DFT results

When Sr₂ZnBiAs (space group P2₁/m) is calculated with r2SCAN+rVV10, the electrons per atom (filled shells, As 4s) is 1.8, the band centre from the valence band top (filled shells, As 4s) is -10.33 eV, the electrons per atom (filled shells, As 4p) is 4.9 and the band centre from the valence band top (filled shells, As 4p) is -1.90 eV. When BaAgRhF₆ (space group P312) is calculated with r²SCAN, the mean electronic permittivity is 2.54. When Hf₂FeAl₃ (space group R-3m) is calculated with r²SCAN, the absorption of a small sphere in water (400 to 700 nm) is 15 μm²/μm³ and the absorption of a small sphere in water (700 to 1350 nm) is 5.5 μm²/μm³. We ran r2SCAN+rVV10 on Cr₃Si (110) (Pm-3n)/Cu (111) (Fm-3m), coincidence cell 2 and found that its work of separation is 3.94 J/m², its shortest distance across is 2.30 Å and its contact potential is -0.696 eV. When Li₂HPO₃·H₂O (space group P2₁/c) is calculated with r2SCAN+rVV10, the shear modulus is 19.9 GPa, the Young's modulus is 50.2 GPa, the Poisson ratio is 0.26, the density is 2.00 g/cm³, the hydrostatic bulk modulus is 29.7 GPa and the universal anisotropy index is 1.5. We ran r²SCAN on GaBF4 (space group Pnma) and found that its hole mass (along a) is 3.3 m_e, its hole mass (along b) is 6.7 m_e and its hole mass (along c) is 34 m_e. We ran r2SCAN+rVV10 on C₁₅H₁₅N₃O₅S (space group P-1) and found that its mean Bader basin volume (C) is 9.8 Å³, its mean Bader basin volume (H) is 5.5 Å³, its mean Bader basin volume (O) is 16.8 Å³, its mean Bader basin volume (N) is 14.0 Å³ and its mean Bader basin volume (S) is 5.1 Å³. We ran r2SCAN+U on Ni₂InSbO₆ (space group R3) and found that its elastic constant (C11) is 310 GPa, its elastic constant (C12) is 146 GPa, its elastic constant (C13) is 126 GPa, its elastic constant (C33) is 267 GPa, its elastic constant (C44) is 87.2 GPa and its elastic constant (C14) is 0.5 GPa. When PtCuSi (space group F-43m) is calculated with r²SCAN, the states at the Fermi level per eV per atom of its element (Pt 5d) is 0.35, the states at the Fermi level per eV per atom of its element (Cu 3d) is 0.13 and the states at the Fermi level per eV per atom of its element (Si 3p) is 0.45. When Mg3Hg2O5 (space group I4/mmm) is calculated with GGA-PBEsol, the lowest optical phonon at the zone centre (negative if imaginary) is 30.08 cm⁻¹. When Ni3Ti-type TiPt₃ (+1.5% equibiaxial strain in (10-10)) is calculated with DFT-LDA, the density of states within about 0.4 eV of the Fermi level is 0.615 states/eV per atom. We ran r²SCAN on HfWCSi (space group R3m) and found that its density of states within about 0.2 eV of the Fermi level is 0.250 states/eV per atom and its mean Fermi velocity is 3.685 10⁵ m/s. When the (010) face of YZrSe₃ (space group P2₁/m) (3.8 Å slab) is calculated with HSE, the surface electron affinity is 3.95 eV. We ran r²SCAN on YNiB₄ (space group Cmmm) and found that its colour CIELAB (L*) is 69, its colour CIELAB (a*) is 0.00, its colour CIELAB (b*) is -2 and its colour CIELAB (C*) is 2. When Rb₃NaV₂O₇ (space group C2/m) is calculated with r²SCAN, the volume is 17.5 Å³/atom. When the (001) face of ZrNbO₄ (space group C2/m) (outermost layer O, subsurface NbO₂) is calculated with r²SCAN, the work function is 2.41 eV. When Mn4ZnGaN2 (space group P-6m2) is calculated with r²SCAN, the log moment slope with log volume is 1.20 and the hydrostatic bulk modulus is 80.0 GPa. When Ba₂HfTiSe₆ (space group R-3m) is calculated with r2SCAN+rVV10, the resistivity times mean free path along worst axis is 613 ×10⁻¹⁶ Ω m². We ran HSE on Sn₄SiSe₆ (space group Cc) and found that its calculated least direct gap is 1.60 eV, its calculated band gap with spin-orbit coupling is 1.42 eV and its calculated least direct gap with spin-orbit coupling is 1.44 eV. We ran r²SCAN on AgMnTeO6 (space group P-31c) and found that its calculated band gap with spin-orbit coupling is 0.00 eV. We ran r²SCAN on La₄Sn (space group Imma) and found that its states at Fermi level with spin-orbit coupling is 1.17 per eV per atom. When La₃P₂Te (space group P-3m1) is calculated with r2SCAN+rVV10, the states at Fermi level with spin-orbit coupling is 0.26 per eV per atom. We ran r2SCAN+U on orthorhombic LuMnO₃ and found that its calculated least direct gap is 0.56 eV. When LuMnO3 (P63cm) is measured, the smallest direct gap is 1.5 eV (film, direct Tauc plot). We ran DFT-LDA on Al₄P₃As (space group Amm2) and found that its mean electron effective mass is 0.31 m_e. When BiInS₂ (space group R-3m) is calculated with r2SCAN + spin-orbit coupling (remark: The undoped crystal's own electrons and holes change the coefficient by 10 μV/K or more up to 10²¹ per cm³ at 300 K, up to 10²¹ at 600 K and up to 10²¹ at 900 K, and the second set's often at heavier doping and lower temperature too. Those values, of which some even have their sign reversed, hang on the overlap, and on giving electrons and holes the same relaxation time. r2SCAN can close a real gap. HSE06 gives these bands no gap), the undoped Seebeck coefficient (a, 600 K) is -3 μV/K, the undoped Seebeck coefficient (a, 900 K) is -4 μV/K, the undoped Seebeck coefficient (c, 300 K) is -8 μV/K, the undoped Seebeck coefficient (c, 600 K) is -31 μV/K and the undoped Seebeck coefficient (c, 900 K) is -71 μV/K. When a tantalum dopant on a cadmium site in wurtzite CdSe (space group P6₃mc) is calculated with HSE (remark: further charges may be stable), the transition level above valence band (+3/+2) is 0.67 eV, the transition level below conduction band (+3/+2) is 0.91 eV, the transition level above valence band (+2/+1) is 1.08 eV and the transition level below conduction band (+2/+1) is 0.51 eV. When the (110) face of NbCuAl (space group I4mm) (4.1 Å slab) is calculated with r²SCAN, the work function is 4.46 eV. We ran r2SCAN+rVV10 on antiperovskite Ba₃SnO (space group Pm-3m) and found that its field gradient Vzz (Ba) is -11.9 ×10²¹ V/m², its field gradient's asymmetry (Ba) is 0.00, its quadrupole coupling size (Ba) is 67.7 MHz, its highest NQR line (Ba) is 33.8 MHz, its field gradient Vzz (Sn) is 0.00 ×10²¹ V/m² and its field gradient Vzz (O) is 0.00 ×10²¹ V/m². When negative charge carriers (e⁻) in PbCdOCl₂ (space group P2₁/c) is calculated with r2SCAN + spin-orbit coupling, the Seebeck coefficient at 900 K (doping 1e+18 per cm³) is -735 μV/K, the Seebeck coefficient at 900 K (doping 1e+19 per cm³) is -537 μV/K, the Seebeck coefficient at 900 K (doping 1e+20 per cm³) is -339 μV/K and the Seebeck coefficient at 900 K (doping 1e+21 per cm³) is -147 μV/K. We ran optB86b-vdW on PtS (space group P4₂/mmc) (under biaxial strain of -2.4% in the (110) plane, other dimensions fixed) and found that its lowest optical phonon at the zone centre (negative if imaginary) is 105.5 cm⁻¹. We ran r²SCAN on pretulite (ScPO₄) and found that its shear modulus is 88 GPa and its Young's modulus is 226 GPa. We ran r2SCAN+rVV10 on CsAgLaBr₆ (space group C2) and found that its energy above hull is 131 meV/atom, its cohesive energy is 3.40 eV/atom and its density is 3.99 g/cm³.